DFT results

formula & space group & case & method & remark & result & experimental value \\
\hline
trigonal Zn2P2Se6 & No. 163 & - & HSE06+D3 & - & calculated lowest direct bandgap 2.59 eV; D_calc 5.13 g/cm3; energy relative to competing phases -33 meV/atom & - \\
RaPdH3 & I4/mmm & - & r2SCAN meta-GGA & - & net spin moment 0.00 Bohr magnetons per atom & - \\
triclinic CsAgHg2I6 & No. 1 & - & r2SCAN+rVV10 & - & calculated energy band gap 1.94 eV & - \\
trigonal HfWC & No. 156 & - & PET-OMat-S (machine-learned potential) & - & lowest optical phonon frequency at Γ (imaginary shown as negative) 120.4 cm^-1 & - \\
monoclinic ZrCl4 & No. 13 & - & DFT (PBE) & doubtful & directionally averaged hole effective mass (harmonic mean) 1.917 m_0 & - \\
GaSbH2Cl2 & Imm2 & - & r2SCAN+D4 & - & V/N 24.3 Å³ per atom & - \\
CuAu-ordered GaAs0.5Sb0.5 & - & - & PET-OMAD-S (machine-learned potential) & - & V/N 25.5 Å³ per atom & - \\
monoclinic Ag3TeI & No. 7 & - & HSE06 hybrid DFT & - & calculated lowest direct bandgap 1.81 eV & - \\
monoclinic LuO(OH)·H2O & No. 4 & element: O & r2SCAN meta-GGA & - & average O 1s screening shift 2.78 eV & - \\
orthorhombic W2MoSi6 & No. 69 & neutral interstitial H atom (H(i)), 27-atom supercell & DFT (PBE) & - & maximum host-atom displacement Δr_max 0.153 Å & - \\
ScInYN3 & P3m1 & - & GW (G0W0@PBE) & - & calculated minimum vertical band gap 2.875 eV & - \\
tetragonal YAg2B2C & No. 139 & - & DFT (PBE) & doubtful: it includes the strain energy of another functional's geometry & formation energy per atom -0.07 eV/atom & - \\
NiCoMn2O6 & R3 & - & r2SCAN+U & - & D_calc 5.61 g/cm3; energy relative to competing phases 1 meV/atom & - \\
rhombohedral TlSbF6 & No. 166 & - & r2SCAN meta-GGA & - & D_calc 5.46 g/cm3; energy relative to competing phases 6 meV/atom; cohesive energy per atom 3.71 eV/atom & - \\
ZnTe & F-43m & - & DFT (PBEsol) & - & bulk modulus K 52 GPa & bulk modulus 51 GPa \\
monoclinic LuHfBO5 & No. 15 & - & DFT (PBE) & - & D_calc 8.12 g/cm3; energy relative to competing phases 166 meV/atom; cohesive energy per atom 7.10 eV/atom & - \\